First-principles data

(100)-oriented antimony oxysulfide surface in Cmc2₁, thickness t = 5.8 Å by HSE06 (remark: doubtful: the cells may differ in a second way, such as a distortion that only some of them made, so their differences needn't come from the stated change) -> E_vac − E_CBM 4.1 eV
LaBS₃ in Pna2₁ by r2SCAN (remark: signs depend on the cell's orientation) -> second-order non-linear optical coefficient d32 18.8 pm/V, second-order non-linear optical coefficient d33 -14.6 pm/V, second-order non-linear optical coefficient d31 -3.40 pm/V
Ga₃In₃Sb₂P₄ in Cm, +1.6% isotropic strain within the (001) plane by r2SCAN -> longest Sb bond length in the first coordination shell 2.843 Å, lattice strain Δd/d0 of the (001) planes -1.248 %
F-43m ScPdSb(110) on I4/mmm La2O2Te(103) by r²SCAN+rVV10 -> ideal work of separation (W_sep) 1.02 J/m², smallest cross-interface atomic separation 2.01 Å, interface dipole barrier 1.08 eV
KSb₂Cl₇ in P1̄ by r²SCAN+rVV10 -> occupation n_3p per K atom 6.0, DOS-weighted average of E − E_VBM over occupied K 3p states -11.93 eV, occupation n_5s per Sb atom 1.9, DOS-weighted average of E − E_VBM over occupied Sb 5s states -6.90 eV, occupation n_5p per Sb atom 2.0, occupation n_3p per Cl atom 5.5
Ru₄MgY₅ in P4/mmm by r2SCAN -> mean net atomic charge of Y from Bader analysis 1.44 e, mean net atomic charge of Mg from Bader analysis -0.33 e, mean net atomic charge of Ru from Bader analysis -1.72 e
Ru5Ga6 in Immm by r2SCAN -> imaginary part of the interband dielectric function at 0.5 eV 71, imaginary part of the interband dielectric function at 0.75 eV 30, imaginary part of the interband dielectric function at 1 eV 23, imaginary part of the interband dielectric function at 1.25 eV 24, imaginary part of the interband dielectric function at 1.5 eV 23, imaginary part of the interband dielectric function at 2 eV 18
Cd₂MgSSe₂ in Imm2, Bi_{Se} center, substitution level 1/10 by HSE06 -> theoretical width of the largest electronic gap close to EF 0.853 eV, theoretical ε(lowest unoccupied) − ε(highest occupied) 0.853 eV, total magnetization of the cell 1 Bohr magnetons, largest local spin magnetic moment μ_spin 0.297 Bohr magnetons
GaPt₆Sr₂B in R3̄m by r2SCAN (remark: metallic, and in good metals electrons carry most of the heat) -> bulk modulus divided by modulus of rigidity 2.95, speed of longitudinal sound waves 3.93 km s⁻¹, shear sound velocity 1.90 km s⁻¹, average speed of sound 2.13 km s⁻¹, characteristic Debye temperature Θ 240 K, κph,min 0.61 W m-1 K-1
AlWTi₂ in P4/mmm by r2SCAN -> mean interband ε″ (800–2500 nm) 25
Pt₄Zr₂HfGe₄ in Immm, external pressure of 8 GPa by r2SCAN -> longest Zr bond length in the first coordination shell 3.208 Å, volume change -3.946 %
rhombohedral KYS₂(101̄4)/chalcopyrite-type ZnSnSb₂(110) by r²SCAN+rVV10 -> ideal work of separation (W_sep) 0.42 J/m², smallest cross-interface atomic separation 2.55 Å, interface dipole barrier -0.99 eV
Zn₂Cu₅Pd in Pbam by r2SCAN -> imaginary part of the interband dielectric function at 0.5 eV 157, imaginary part of the interband dielectric function at 0.75 eV 52, imaginary part of the interband dielectric function at 1 eV 27, imaginary part of the interband dielectric function at 1.25 eV 17, imaginary part of the interband dielectric function at 1.5 eV 13, imaginary part of the interband dielectric function at 2 eV 9.9
ZnPt₉Fe₂ in P4/mmm by r2SCAN -> average DOS within approximately ±0.4 eV of the Fermi level 0.681 states/eV per atom, spin polarization near the Fermi level -3.66 %, largest local spin magnetic moment μ_spin 3.584 Bohr magnetons
Be3SiP2Se2 in P-4m2 by HSE06 -> theoretical direct gap Eg^dir 2.08 eV, theoretical band gap with SOC 2.00 eV
non-crystalline Co₇₄B₂₀P₆ by r2SCAN (remark: a learned potential made the glass) -> dens. 8.128 g/cm^3, average atomic coordination 12, average nearest-neighbor bond length 2.392 Å, E_form -0.026 eV atom⁻¹
La₆Sb₂Se₃S in C2 by PBEsol -> frequency of the lowest Γ-point optical mode (negative values denote imaginary frequencies) 66.81 cm-1
lanthanum fluoride sulfide in P6₃/mmc by HSE06 -> theoretical bandgap 3.9 eV [lab value: LaSF (P4/nmm): optical gap = 2.8 eV (at an unstated temperature)]
BiGa₃Pt₄Ba₂ in P4̄m2 by r2SCAN -> nearest-neighbour Pt–Ga distance 2.56 Å, nearest-neighbour Pt–Bi distance 2.75 Å, nearest-neighbour Ba–Pt distance 3.39 Å
wurtzite-stannite copper cadmium germanium sulfide by HSE06 + SOC -> 900 K conductivity-to-relaxation-time ratio (undoped) 0.00017 ×10¹⁸ per Ω m s
GaLaGe₂O₇ in P2₁/c by r2SCAN -> elongation of the equilibrium morphology 1.176, flatness of the equilibrium crystal habit 1.16, relative area of the most exposed facet family in the Wulff construction 25 %, mean specific surface energy of the Wulff polyhedron 1.03 J/m², formation energy ΔEf for a 5 nm crystallite -2.272 eV atom⁻¹, particle sphericity from the Wulff construction 0.92
ScNiZn4 in P-6m2 by OFR2 -> volume 15 Å^3/atom
Mg₃BaGe₂ in C2/m by r2SCAN -> net spin moment 0.0 μ_B/atom
VPd6Sb in P4/mmm by r2SCAN -> absolute value of eQV_zz/h at the antimony nucleus 16.7 MHz, highest ν_NQR(Sb) 5.02 MHz
Cs₂B₆H₆ in Fm3̄m by r2SCAN -> nearest-neighbour B–H distance 1.20 Å, nearest-neighbour Cs–H distance 3.39 Å
Mn5Si3-type Ti₅Si₃(101̄0)/monoclinic As₂Te₃(001) by r²SCAN+rVV10 -> smallest cross-interface atomic separation 2.35 Å, interface dipole barrier -0.43 eV
BiSbSSe2 in Cm by GAM (remark: doubtful) -> mean electronic dielectric constant ε∞ 15.99, static refractive index n(0) averaged over directions 3.999
ZnCoTe2 in P-4m2 by HSE12s -> largest local spin magnetic moment μ_spin 2.649 Bohr magnetons
YLiSiO₄ in P2₁/c, free carriers (electrons) by r²SCAN + SOC -> thermoelectric power at 600 K and a carrier density of 1e+18 cm⁻³ -523 uV/K, thermoelectric power at 600 K and a carrier density of 1e+19 cm⁻³ -327 uV/K, thermoelectric power at 600 K and a carrier density of 1e+20 cm⁻³ -147 uV/K
hexagonal cobalt monoxide by r²SCAN+U -> F_vib(50 K) 59 meV per atom, F_vib(100 K) 57 meV per atom, F_vib(200 K) 47 meV per atom, F_vib(298 K) 28 meV per atom, F_vib(600 K) -66 meV per atom, F_vib(1000 K) -248 meV per atom
PtRu on amorphous ZrO2 by r²SCAN with HSE06 band edges (remark: a learned potential made the glass; doubtful) -> hole Schottky barrier 3.15 eV
I-43d Th3Sb4(110) on F-43m GaP(110) by r²SCAN+rVV10 -> ideal work of separation (W_sep) 1.05 J/m², smallest cross-interface atomic separation 2.49 Å, interface dipole barrier -0.47 eV